Computed values

With r2SCAN, we obtain for ZrCo6Ga6 [Immm] an E_f of -0.3 eV/atom.
With PBEsol, we obtain for Hg₃Zr [Pm-3m] a ρ of 13.79 g/cm3, a mean NN distance of 3.090 Å, a lattice parameter a of 4.370 Å and an average nearest-neighbor distance at the 12-coordinate Hg site of 3.090 Å. Experimentally, Hg3Zr (Pm-3m) has a = 4.365 Å (ordered Cu3Au type).
With r2SCAN+rVV10, we obtain for ZnAcGe [P-6m2] an E_f of -0.7 eV/atom.
Calculations on GeSi5N8 [Pm] (+2.4% biaxial strain in the (010) plane, other dimensions held) with RPBE yield a calculated lowest direct bandgap of 4.008 eV.
With HSE06, we obtain for N-phase NbNaO₃ a calculated band gap E_g of 4.3 eV. Experiment gives NbNaO3 (Pbcm) a band gap of 3.4 eV (approximate typical value).
Calculations on BaLaFeTiO6 [F-43m] with a test of r2SCAN+U's magnetic order (no splitting calculated) yield a HSE06-calculated average altermagnetic (AM) splitting of opposite-spin bands of 0.000 eV.
With r2SCAN+rVV10, we obtain for U₃Sc₅S₈ [R-3m] a calculated band gap E_g of 0.0 eV.
With PBEsol, we obtain for anti-CdI2-type Ta₂C (10-10) (13.4 Å film) a mean NN distance of 2.149 Å, a z_max − z_min of the slab's atomic positions of 12.06 Å and a shortest interatomic distance of 2.088 Å.
Calculations on substitutional silicon (SiGe) (site 1 of 2) in R8 Ge (1 in 32) with PET-OMat-S (machine-learned potential) yield an energy of substitution of 0.3 eV.
Calculations on CoFe₃B₄ [Imm2] (+0.5% uniaxial strain along [100]) with PBE yield a density of states N(E) averaged over approximately E_F ± 0.2 eV of 0.561 states/eV per atom, a spin polarization near the Fermi level of -54.90 %, a maximum site-projected spin moment of 1.627 μ_B, an E_strained − E_unstrained of 0.173 meV per atom and a σ (uniaxial, tension positive) of 1.583 GPa.
With r2SCAN, we obtain for rhombohedral Sb (remark: doubtful) a density of states N(E) averaged over approximately E_F ± 0.2 eV of 0.080 states/eV per atom.
Calculations on AlCsGeSi₄ [I-4m2] with r2SCAN yield a G of 37 GPa and a Young's modulus of elasticity of 92 GPa.
Calculations on Mg₂SrN₂ [P-3m1] (+1.6% uniaxial strain along [11-20]) with PBEsol (remark: without LO-TO splitting) yield a maximum zone-center phonon frequency (no LO-TO splitting) of 485 cm⁻¹.
Calculations on BeMgNaF₅ [C2/c] (gap: G0W0) with the Bethe-Salpeter equation (on r2SCAN's bands) yield a Bethe-Salpeter binding energy E_b of the first singlet exciton of 1.855 eV, a splitting between the lowest singlet and the lowest bright exciton of 121 meV, an energy of the first non-dark singlet exciton relative to the lowest singlet of 121 meV, a total oscillator strength density of the lowest-lying bright exciton of 1.67 per nm³, a f_osc (first bright exciton, optimal polarization) of 5.0 per nm³ and a singlet–triplet energy gap ΔE_ST of 156.9 meV.
Calculations on Zn₂SSe [P-4m2] with PBE+D3(BJ) yield a calculated lowest direct bandgap of 1.627 eV.
Calculations on akimotoite (MgSiO₃) [R-3] (at 3 GPa) with PET-OMAD-S (machine-learned potential) yield a shear modulus (VRH average) of 130.0 GPa, a Young's modulus (Voigt–Reuss–Hill average) of 323.5 GPa, a C11 of 445.2 GPa, a C12 of 151.8 GPa, a C13 of 89.72 GPa and a C33 of 365.3 GPa. In experiments on MgSiO3 (R-3) at ambient pressure, the shear modulus is 132 GPa (single crystal, Brillouin spectroscopy at room conditions). In experiments on MgSiO3 (ilmenite structure, R-3) at ambient pressure, the C12 is 168 GPa (298 K), the C13 is 70 GPa (298 K) and the C33 is 382 GPa (298 K). In experiments on MgSiO3 (ilmenite, R-3) at ambient pressure, the C11 is 472 GPa (single crystal). In experiments on MgSiO3 (phase not stated) at ambient pressure, the Young's modulus is 90 GPa (ceramic).